PBEsol predicts that KPbAs [P6₃/mmc, #194] (remark: doubtful: the cell is unstable against strain in DFT) has a stiffness matrix element C11 of 38.11 GPa, a stiffness matrix element C12 of 54.29 GPa, a stiffness matrix element C13 of 11.65 GPa, a stiffness matrix element C33 of 14.22 GPa and a stiffness matrix element C44 of 7.66 GPa.

In experiments on FeSi (P213) at ambient pressure, the shear modulus is 116.5 GPa (ultrasonic interferometry with synchrotron X-rays), the Young's modulus is 310 GPa, the C11 is 316.7 GPa (single crystal, 300 K), the C12 is 112.9 GPa (single crystal, 292.8 K, ultrasonic pulse-echo) and the C44 is 125.2 GPa (single crystal, 300 K). PBEsol predicts that ε-iron monosilicide (pressure: 8 GPa) has a Hill-averaged shear modulus GH of 167.9 GPa, an E_VRH of 419.2 GPa, a stiffness matrix element C11 of 483.9 GPa, a stiffness matrix element C12 of 174.2 GPa, a stiffness matrix element C44 of 177.2 GPa and a ν (Hill average) of 0.248.

r2SCAN predicts that MnRhZn [P4/mmm, #123] has a maximum local moment m_max of 3.93 Bohr magnetons, a magnetization of 0.00 T, a magnitude of the spin polarisation of the Fermi-level density of states of 0.0 % and an energy change from FM to the most stable non-FM ordering of -13 meV per magnetic atom.

r2SCAN+rVV10 gives the (0001) surface of TlSc2InS4 [P-6m2] (another cut) (remark: may be polar) a surface energy γ of 0.76 J/m².